DFT results

1. trigonal Al2LuYO6 in P-3m1: r2SCAN lattice constant a 3.414 Å, cell parameter along the c axis 11.44 Å, D_calc 5.954 g/cm³, mean nearest-neighbor separation 1.927 Å
2. melilite-type barium magnesium disilicate, Al_{Mg} center: HSE06 trap level E_t − E_v (0/+) 5.89 eV, donor ionization energy (0/+) 0.38 eV, acceptor ionization energy (-/0) 5.96 eV, trap depth E_c − E_t (-/0) 0.31 eV
3. tetragonal CaSr2Cl6 in P42/mnm: r²SCAN+rVV10 E above hull 60 meV per atom, atomisation energy per atom 4.38 eV atom⁻¹, D_calc 2.53 g/cm³
4. tetragonal Ga3K2 in I4/mmm: r2SCAN centre of the most intense infrared absorption band 93 cm^-1, integrated IR intensity (strongest peak) 125 km/mol, combined IR intensity of all vibrational modes 302 km/mol, highest polar LO phonon frequency 200 cm^-1
5. β-BiKSe2: HSE06, corrected for spin-orbit coupling theoretical E_gap 1.16 eV; vs observed: band gap = 1.09 eV (powder, diffuse reflectance)
6. tetragonal Al4Ga3AgBa2 in P-4m2: r2SCAN ε″ (interband, 0.5 eV) 49, ε″ (interband, 0.75 eV) 35, ε″ (interband, 1 eV) 25, ε″ (interband, 1.25 eV) 21, ε″ (interband, 1.5 eV) 22, ε″ (interband, 2 eV) 27
7. monoclinic Cu2Tl2NaF6 in C2/m: r2SCAN theoretical E_gap with SO coupling 0.00 eV
8. La8Ir3PdTe4 in R-3m: r²SCAN+rVV10 ρλ along the worst axis 20.3 ×10⁻¹⁶ Ω m²
9. Sr6Sb2O11 in P1: r2SCAN 5s orbital population per Sb atom (occupied states) 0.7, VBM-referenced center of mass of the occupied Sb 5s partial DOS -7.06 eV, 5p orbital population per Sb atom (occupied states) 1.1, VBM-referenced center of mass of the occupied Sb 5p partial DOS -3.81 eV, 2p orbital population per O atom (occupied states) 5.2, VBM-referenced center of mass of the occupied O 2p partial DOS -1.65 eV
10. trigonal InLaTeO6 in P-31c, for T = 300 K: r2SCAN κ_L along a 6.2 W/(m·K), LTC along the b-axis 6.2 W/(m·K), c-axis lattice thermal conductivity 4.9 W/(m·K)
11. rhombohedral NaSbTe2 in R-3m: r²SCAN+rVV10 basal-plane hole effective mass 0.47 mₑ, hole mass parallel to the c-axis 1.8 mₑ
12. monoclinic Cu3Zr6P8 in Pm, He_{i} center: r2SCAN E_bind (single He interstitial) -1.29 eV, volume change on inserting one He atom 5.0 Å3, He-induced change in net cell magnetic moment (one atom added) 0.00 Bohr magnetons
13. orthorhombic InCuTeS in I212121: r²SCAN+rVV10 lattice thermal conductivity κ_a at 300 K from r2SCAN BTE calculations 6.07 W/(m·K), lattice thermal conductivity along the b axis at 300 K (BTE, r2SCAN) 5.79 W/(m·K), lattice thermal conductivity along [001] at 300 K obtained by solving the BTE with r2SCAN force constants 4.57 W/(m·K), phonon mean free path at 50% cumulative lattice thermal conductivity at 300 K (BTE, r2SCAN) 100.6 nm, isotropic average of the lattice thermal conductivity tensor at 300 K without isotopic disorder (phonon Boltzmann equation, r2SCAN meta-GGA) 5.54 W/(m·K), four-phonon contribution to the total scattering rate of heat-carrying phonons at 300 K (BTE, r2SCAN) 19.5 %
14. orthorhombic CuSm2CsSe4 in Cmcm: r²SCAN+rVV10 rms displacement of Cu along the a axis at 298 K 0.132 Å, rms displacement of Cu along the b axis at 298 K 0.122 Å, 298 K rms displacement ⟨u_c²⟩^(1/2) of copper atoms 0.116 Å, rms displacement of Se along the a axis at 298 K 0.091 Å, rms displacement of Se along the b axis at 298 K 0.100 Å, 298 K rms displacement ⟨u_c²⟩^(1/2) of selenium atoms 0.102 Å
15. InP0.125As0.875–Ga0.4375Al0.5625Sb heterointerface, (001) orientation, at the in-plane lattice constant of Ga0.4375Al0.5625Sb: HSE06 + SOC conduction band discontinuity ΔE_c (positive if higher in Ga0.4375Al0.5625Sb) 1.274 eV, valence band discontinuity ΔE_v (positive if higher in InP0.125As0.875) -0.329 eV, theoretical bandgap of InP0.125As0.875 0.294 eV, theoretical bandgap of Ga0.4375Al0.5625Sb 1.239 eV
16. AlAuB4 in P6/mmm, at 12 GPa: MN12-L theoretical E_gap 0.00 eV